Simulation summary

r2SCAN+U ΔSCF, scaled to measurement predicts that KNa2GdBr6 [P21] has an estimated energy of Ce³⁺'s lowest 4f-5d absorption of 3.50 eV. PBEsol ΔSCF, scaled to measurement predicts that triclinic Al$_{3}$BaLiN$_{4}$ [P$\bar{1}$] has an estimated energy of Ce³⁺'s lowest 4f-5d absorption of 2.48 eV.